HSE06 + spin-orbit coupling predicts that monoclinic BrCuTe2 [P2_1/c, no. 14] has a undoped Seebeck coefficient (600 K) of -342 μV/K and a undoped Seebeck coefficient (900 K) of -273 μV/K.
r²SCAN gives monoclinic BaCaFe [P2_1/m, no. 11] a net magnetic moment of 0.8 μB/atom.
r2SCAN+rVV10 gives Ag2SnTe3 [Cc] a volume of 33 Å³/atom.
Meep, on r2SCAN with the gap of HSE06 gives CsTi2SbO6 [P21/m] a wire-grid extinction ratio at 193 nm of 30.9 dB and a wire-grid transmittance at 193 nm of 31 %.
r²SCAN gives HfIrAl5 [P4/mmm] an elastic constant (C11) of 253 GPa, an elastic constant (C12) of 46.7 GPa, an elastic constant (C13) of 82.1 GPa, an elastic constant (C33) of 245 GPa, an elastic constant (C44) of 74.5 GPa and an elastic constant (C66) of 59.6 GPa.
r2SCAN+rVV10 gives the (110) cubic AgTe3 surface [Im-3m, no. 229] (outermost layer 2 Te, subsurface AgTe) a work function of 5.0 eV.
r²SCAN gives rhombohedral B6Ba2CaO12 [R-3, no. 148] a calculated band gap of 5.7 eV. Experiment gives it an optical gap of 6.97 eV (single crystal, UV transmission cutoff).
r²SCAN predicts that Au2Ga2Al [P63/mmc] has a nearest neighbours (Au–Ga) of 2.59 Å and a nearest neighbours (Au–Al) of 2.72 Å.
HSE predicts that monoclinic As4AuNi [P2_1/c, no. 14] has a calculated band gap of 0.0 eV.
r2SCAN+U shifted to the HSE06 gap gives orthorhombic MnCmGe2O7 [Cmme, no. 67] a refractive index at long wavelengths of 1.97, an electronic permittivity of 3.89, a refractive index at 589 nm of 2.02, a birefringence at long wavelengths of 0.101, a birefringence at 589 nm of 0.109 and a Abbe number of 28.
r²SCAN gives tetragonal AsCaRu2Si [I4mm, no. 107] a volume of 17 Å³/atom.
r²SCAN predicts that SrPdIn [Pnma] has a volume of 25 Å³/atom.
GGA-PBEsol predicts that Fe2CoGe [P4/mmm] (+1% biaxial strain in the (100) plane, other dimensions held) has a lowest optical phonon at the zone centre (negative if imaginary) of 146.9 cm⁻¹.
r²SCAN gives triclinic O33Ru10Sr11 [P-1, no. 2] an electron density of states mass of 6.5 m_e, an effective density of conduction states at 300 K of 4.1e+20 per cm³, a distance to the next conduction band of its spin of 0.00 eV, a hole mass of 8.5 m_e, a hole density of states mass of 7.1 m_e and an effective density of valence states at 300 K of 4.8e+20 per cm³.
r2SCAN+rVV10 predicts that Ba3SrCa2Te6 [C2/m] has a mean phonon frequency (Ba) of 85 cm-1, a mean phonon frequency (Sr) of 109 cm-1, a mean phonon frequency (Ca) of 143 cm-1 and a mean phonon frequency (Te) of 87 cm-1.
PET-OMAD-S (machine-learned potential) gives TiAu4 [I4/m] (+0.8% biaxial strain in the (110) plane) (remark: without LO-TO splitting) a highest zone-center phonon frequency of 196 cm-1.